Formula & Symmetry & Case & experiment & Theory & Remark & Result \\
\hline
rock-salt SrS & Fm-3m & -1% uniaxial strain along [001] & - & PBEsol on HSE06 bands + SOC & - & μn (directional avg., T = 300 K) 56.80 cm²/Vs; electron mobility along the stress direction at 300 K 54.21 cm²/Vs; electron mobility μe at 300 K averaged over directions normal to the stress axis 58.09 cm²/Vs \\
GaGeHSr & P3m1 & (0001) biaxial strain, ε = +1% & - & PBEsol on HSE06 bands + SOC & - & μn (directional avg., T = 300 K) 208.9 cm²/Vs; 300 K electron mobility averaged within the strain plane 285.2 cm²/Vs; electron mobility perpendicular to the strained plane at 300 K 56.44 cm²/Vs; μh (300 K, directional average) 378.2 cm²/Vs; ⟨μh⟩ in the strained plane (300 K) 430.5 cm²/Vs; hole mobility μh normal to the plane of strain at 300 K 273.4 cm²/Vs \\
ordered AlP0.5Sb0.5 & P-4m2 & under uniaxial strain of +1% in the [100] direction & - & PBEsol on HSE06 bands + SOC & doubtful & μn (directional avg., T = 300 K) 790.4 cm²/Vs; electron mobility μe at 300 K averaged over directions normal to the stress axis 746.1 cm²/Vs; μh (300 K, directional average) 564.4 cm²/Vs; μh along the stress axis at 300 K 383.1 cm²/Vs; mean hole mobility transverse to the applied stress at 300 K 655.0 cm²/Vs \\
N2SZr2 & P-3m1 & - & - & PBEsol on HSE06 bands + SOC & - & μn (directional avg., T = 300 K) 206.2 cm²/Vs; μe in the basal plane at 300 K 245.8 cm²/Vs; 300 K electron mobility along the crystallographic c-axis 126.9 cm²/Vs; 300 K electron mobility averaged within the strain plane 245.8 cm²/Vs; electron mobility perpendicular to the strained plane at 300 K 126.9 cm²/Vs; μh (300 K, directional average) 207.9 cm²/Vs \\
AlGa2N3 & P-3m1 & - & - & PBEsol on HSE06 bands + SOC & - & μn (directional avg., T = 300 K) 616.3 cm²/Vs; μe in the basal plane at 300 K 602.9 cm²/Vs; 300 K electron mobility along the crystallographic c-axis 643.1 cm²/Vs; μh (300 K, directional average) 55.73 cm²/Vs; hole mobility in the ab plane at 300 K 52.00 cm²/Vs; μh along c at 300 K 63.20 cm²/Vs \\
wurtzite ZnSe & P63mc & - & ZnSe (F-43m): electron mobility 540 cm²/(V s) (300 K, drift mobility, purest material), electron mobility 0.053 m²/(V s) (300 K), hole mobility 28 cm²/(V s) (300 K, undoped); ZnSe (sphalerite, F-43m): electron mobility 540 cm²/(V s) (298 K); ZnSe (zincblende, F-43m): hole mobility 28 cm²/(V s) (300 K, intrinsic) & PBEsol on HSE06 bands + SOC & - & μn (directional avg., T = 300 K) 783.7 cm²/Vs; μe in the basal plane at 300 K 765.0 cm²/Vs; 300 K electron mobility along the crystallographic c-axis 821.3 cm²/Vs; μh (300 K, directional average) 70.69 cm²/Vs; hole mobility in the ab plane at 300 K 83.00 cm²/Vs; μh along c at 300 K 46.09 cm²/Vs \\
ordered In0.5Al0.5N & R-3m & (0001) biaxial strain, ε = -1% & - & PBEsol on HSE06 bands + SOC & - & μn (directional avg., T = 300 K) 948.5 cm²/Vs; 300 K electron mobility averaged within the strain plane 876.3 cm²/Vs; electron mobility perpendicular to the strained plane at 300 K 1093 cm²/Vs; μh (300 K, directional average) 39.82 cm²/Vs; ⟨μh⟩ in the strained plane (300 K) 32.22 cm²/Vs; hole mobility μh normal to the plane of strain at 300 K 55.01 cm²/Vs \\
ScAlN2 & P3m1 & -1.5% biaxial strain in the (0001) plane & - & PBEsol on HSE06 bands + SOC & - & μn (directional avg., T = 300 K) 45.54 cm²/Vs; 300 K electron mobility averaged within the strain plane 67.76 cm²/Vs; electron mobility perpendicular to the strained plane at 300 K 1.090 cm²/Vs \\
ordered Sc0.5In0.5N & P-4m2 & (001) biaxial strain, ε = -2% & - & PBEsol on HSE06 bands + SOC & - & μn (directional avg., T = 300 K) 537.9 cm²/Vs; 300 K electron mobility averaged within the strain plane 571.3 cm²/Vs; electron mobility perpendicular to the strained plane at 300 K 471.2 cm²/Vs; μh (300 K, directional average) 45.10 cm²/Vs; ⟨μh⟩ in the strained plane (300 K) 40.12 cm²/Vs; hole mobility μh normal to the plane of strain at 300 K 55.06 cm²/Vs \\
zinc-blende ZnO & - & (111) biaxial strain, ε = -2% & unstrained ZnO (zincite, P63mc): electron mobility 200 cm²/(V s) (lattice mobility) & PBEsol on HSE06 bands + SOC & - & μn (directional avg., T = 300 K) 284.3 cm²/Vs; 300 K electron mobility averaged within the strain plane 271.1 cm²/Vs; electron mobility perpendicular to the strained plane at 300 K 310.7 cm²/Vs \\
hexagonal indium nitride & - & (0001) biaxial strain, ε = +3% & unstrained InN (wurtzite, P63mc): electron mobility 3200 cm²/(V s), hole mobility 30 cm²/(V s) (300 K) & PBEsol on HSE06 bands + SOC & - & μn (directional avg., T = 300 K) 5170 cm²/Vs; 300 K electron mobility averaged within the strain plane 5686 cm²/Vs; electron mobility perpendicular to the strained plane at 300 K 4139 cm²/Vs; μh (300 K, directional average) 83.86 cm²/Vs; ⟨μh⟩ in the strained plane (300 K) 48.91 cm²/Vs; hole mobility μh normal to the plane of strain at 300 K 153.7 cm²/Vs \\
zinc-blende ZnS & - & 9 GPa & ZnS (cubic, F-43m) at ambient pressure: electron mobility 165 cm²/(V s) (300 K); ZnS (β, zincblende, F-43m) at ambient pressure: hole mobility 10 cm²/(V s) & PBEsol on HSE06 bands + SOC & - & μn (directional avg., T = 300 K) 495.0 cm²/Vs; μh (300 K, directional average) 65.71 cm²/Vs \\
BeSe2Zn & R3m & (0001) biaxial strain, ε = +1% & - & PBEsol on HSE06 bands + SOC & - & μn (directional avg., T = 300 K) 166.1 cm²/Vs; 300 K electron mobility averaged within the strain plane 158.3 cm²/Vs; electron mobility perpendicular to the strained plane at 300 K 181.9 cm²/Vs; μh (300 K, directional average) 123.3 cm²/Vs; ⟨μh⟩ in the strained plane (300 K) 156.6 cm²/Vs; hole mobility μh normal to the plane of strain at 300 K 56.75 cm²/Vs \\
antifluorite potassium sulfide & - & 2 GPa & - & PBEsol on HSE06 bands + SOC & - & μn (directional avg., T = 300 K) 61.90 cm²/Vs \\
InGaN2 & R-3m & +3% uniaxial strain along [0001] & - & PBEsol on HSE06 bands + SOC & doubtful & μn (directional avg., T = 300 K) 512.6 cm²/Vs; electron mobility along the stress direction at 300 K 545.0 cm²/Vs; electron mobility μe at 300 K averaged over directions normal to the stress axis 496.4 cm²/Vs; μh (300 K, directional average) 60.64 cm²/Vs; μh along the stress axis at 300 K 27.76 cm²/Vs; mean hole mobility transverse to the applied stress at 300 K 77.08 cm²/Vs \\
B3 aluminum antimonide & - & - & electron mobility 200 cm²/(V s) (ZnS type), hole mobility 400 cm²/(V s) (zincblende, 300 K) & PBEsol on HSE06 bands + SOC & - & μn (directional avg., T = 300 K) 344.9 cm²/Vs; μh (300 K, directional average) 466.8 cm²/Vs \\
NaCl-type calcium sulfide & - & (001) biaxial strain, ε = +1.6% & - & PBEsol on HSE06 bands + SOC & - & μn (directional avg., T = 300 K) 69.82 cm²/Vs; 300 K electron mobility averaged within the strain plane 72.55 cm²/Vs; electron mobility perpendicular to the strained plane at 300 K 64.35 cm²/Vs \\
cooperite (platinum(II) sulfide) & - & under uniaxial strain of -0.5% in the [001] direction & - & PBEsol on HSE06 bands + SOC & - & μn (directional avg., T = 300 K) 373.8 cm²/Vs; electron mobility along the stress direction at 300 K 606.5 cm²/Vs; electron mobility μe at 300 K averaged over directions normal to the stress axis 257.5 cm²/Vs \\
zinc-blende BeS & F-43m & -1.5% uniaxial strain along [111] & - & PBEsol on HSE06 bands + SOC & - & μn (directional avg., T = 300 K) 596.6 cm²/Vs; electron mobility along the stress direction at 300 K 584.6 cm²/Vs; electron mobility μe at 300 K averaged over directions normal to the stress axis 602.6 cm²/Vs; μh (300 K, directional average) 271.9 cm²/Vs; μh along the stress axis at 300 K 565.2 cm²/Vs; mean hole mobility transverse to the applied stress at 300 K 125.2 cm²/Vs \\
ZnTe & F-43m & - & electron mobility 340 cm²/(V s) (zincblende, 300 K), hole mobility 100 cm²/(V s) (zinc blende, approximate) & PBEsol on HSE06 bands + SOC & - & μn (directional avg., T = 300 K) 1425 cm²/Vs; μh (300 K, directional average) 168.5 cm²/Vs \\
ordered Mg0.5Zn0.5O & R-3m & under uniaxial strain of +1.6% in the [1-100] direction & - & PBEsol on HSE06 bands + SOC & - & μn (directional avg., T = 300 K) 224.4 cm²/Vs; electron mobility along the stress direction at 300 K 209.8 cm²/Vs; electron mobility μe at 300 K averaged over directions normal to the stress axis 231.6 cm²/Vs \\
germanium carbide (GeC) & R-3m & - & - & PBEsol on HSE06 bands + SOC & doubtful & μn (directional avg., T = 300 K) 461.6 cm²/Vs; 300 K electron mobility along the crystallographic c-axis 603.7 cm²/Vs; electron mobility along the stress direction at 300 K 603.7 cm²/Vs; μh (300 K, directional average) 549.1 cm²/Vs; hole mobility in the ab plane at 300 K 769.4 cm²/Vs; μh along c at 300 K 108.7 cm²/Vs \\
zinc-blende silicon carbide & - & - & electron mobility 1000 cm²/(V s) (3C, low field), hole mobility 50 cm²/(V s) (β (cubic)) & PBEsol on HSE06 bands + SOC & - & μn (directional avg., T = 300 K) 2025 cm²/Vs; electron mobility along the stress direction at 300 K 2025 cm²/Vs; electron mobility μe at 300 K averaged over directions normal to the stress axis 2025 cm²/Vs; μh (300 K, directional average) 169.0 cm²/Vs; μh along the stress axis at 300 K 169.0 cm²/Vs; mean hole mobility transverse to the applied stress at 300 K 169.0 cm²/Vs \\
CuAu-ordered GaAlN2 & P-4m2 & +0.8% biaxial strain in the (001) plane & Al0.5Ga0.5N (alloy, P63mc): electron mobility 74 cm²/(V s) (film, 4.4e+18 carriers per cm³, n-type, Si-In co-doped) & PBEsol on HSE06 bands + SOC & doubtful & μn (directional avg., T = 300 K) 1044 cm²/Vs; 300 K electron mobility averaged within the strain plane 1122 cm²/Vs \\
NaYSe2 & R-3m & -0.8% biaxial strain in the (0001) plane & - & PBEsol on HSE06 bands + SOC & - & μn (directional avg., T = 300 K) 39.53 cm²/Vs; 300 K electron mobility averaged within the strain plane 43.32 cm²/Vs; electron mobility perpendicular to the strained plane at 300 K 31.97 cm²/Vs; μh (300 K, directional average) 35.78 cm²/Vs; ⟨μh⟩ in the strained plane (300 K) 48.32 cm²/Vs; hole mobility μh normal to the plane of strain at 300 K 10.71 cm²/Vs \\
AlBP2 & P-4m2 & (110) biaxial strain, ε = -2.25% & - & PBEsol on HSE06 bands + SOC & - & μn (directional avg., T = 300 K) 630.6 cm²/Vs; 300 K electron mobility averaged within the strain plane 600.5 cm²/Vs; electron mobility perpendicular to the strained plane at 300 K 690.9 cm²/Vs; μh (300 K, directional average) 1063 cm²/Vs; ⟨μh⟩ in the strained plane (300 K) 1066 cm²/Vs; hole mobility μh normal to the plane of strain at 300 K 1055 cm²/Vs \\
zinc-blende boron arsenide & - & (001) biaxial strain, ε = +3% & - & PBEsol on HSE06 bands + SOC & - & μn (directional avg., T = 300 K) 1924 cm²/Vs; 300 K electron mobility averaged within the strain plane 2672 cm²/Vs; electron mobility perpendicular to the strained plane at 300 K 428.6 cm²/Vs; μh (300 K, directional average) 10180 cm²/Vs; ⟨μh⟩ in the strained plane (300 K) 10520 cm²/Vs; hole mobility μh normal to the plane of strain at 300 K 9506 cm²/Vs \\
ordered ZnS0.5Te0.5 & R3m & - & - & PBEsol on HSE06 bands + SOC & - & μn (directional avg., T = 300 K) 490.6 cm²/Vs; μe in the basal plane at 300 K 479.4 cm²/Vs; 300 K electron mobility along the crystallographic c-axis 513.2 cm²/Vs; electron mobility along the stress direction at 300 K 513.2 cm²/Vs; electron mobility μe at 300 K averaged over directions normal to the stress axis 479.4 cm²/Vs; μh (300 K, directional average) 183.1 cm²/Vs \\
zinc-blende BP & F-43m & +1.5% uniaxial strain along [111] & unstrained BP (F-43m): electron mobility 40 cm²/(V s) (300 K), hole mobility 500 cm²/(V s) (300 K, drift mobility, purest material) & PBEsol on HSE06 bands + SOC & - & μn (directional avg., T = 300 K) 1145 cm²/Vs; electron mobility along the stress direction at 300 K 1309 cm²/Vs; electron mobility μe at 300 K averaged over directions normal to the stress axis 1063 cm²/Vs; μh (300 K, directional average) 1573 cm²/Vs; μh along the stress axis at 300 K 738.1 cm²/Vs; mean hole mobility transverse to the applied stress at 300 K 1990 cm²/Vs \\
berndtite (tin disulfide) & P-3m1 & (0001) biaxial strain, ε = -0.5% & unstrained SnS2 (P-3m1): electron mobility 51.5 cm²/(V s) (295 K, Hall mobility, highest value in a review's table) & PBEsol on HSE06 bands + SOC & - & μn (directional avg., T = 300 K) 70.14 cm²/Vs; 300 K electron mobility averaged within the strain plane 75.83 cm²/Vs; electron mobility perpendicular to the strained plane at 300 K 58.77 cm²/Vs; μh (300 K, directional average) 14.42 cm²/Vs; ⟨μh⟩ in the strained plane (300 K) 5.826 cm²/Vs; hole mobility μh normal to the plane of strain at 300 K 31.60 cm²/Vs \\
α-germanium & - & - & electron mobility 3800 cm²/(V s) (298 K, approximate), hole mobility 1820 cm²/(V s) (diamond, 298 K) & PBEsol on HSE06 bands + SOC & - & μn (directional avg., T = 300 K) 3287 cm²/Vs; μh (300 K, directional average) 1828 cm²/Vs \\
zinc-blende GaAs & F-43m & - & electron mobility 8000 cm²/(V s) (295 K, Hall mobility), hole mobility 400 cm²/(V s) (bulk) & PBEsol on HSE06 bands + SOC & - & μn (directional avg., T = 300 K) 9020 cm²/Vs; μh (300 K, directional average) 401.1 cm²/Vs \\